First-principles data

1. Ag3Br2I (I4/mmm): PBE+D3 calculated lowest direct band-gap energy E_dir 2.517 eV
2. α-CaF2: GW (G₀W₀@PBE) calculated lowest direct band-gap energy E_dir 11.00 eV [measured: smallest direct gap = 12.1 eV (far-UV reflectance)]
3. alpha-GeSe (Pnma), -2% biaxial strain in the (100) plane: GLLB-SC calculated lowest direct band-gap energy E_dir 1.419 eV [measured: unstrained GeSe (Pnma): smallest direct gap = 1.15 eV (single crystal, room-temperature absorption)]
4. K2PdC2 (P-3m1), uniaxial ε_[0001] = +1.5%, ε⊥ = 0: HSE06@PBE calculated lowest direct band-gap energy E_dir 2.444 eV [measured: unstrained K2PdC2 (P-3m1): smallest direct gap = 2.55 eV (powder, diffuse reflectance)]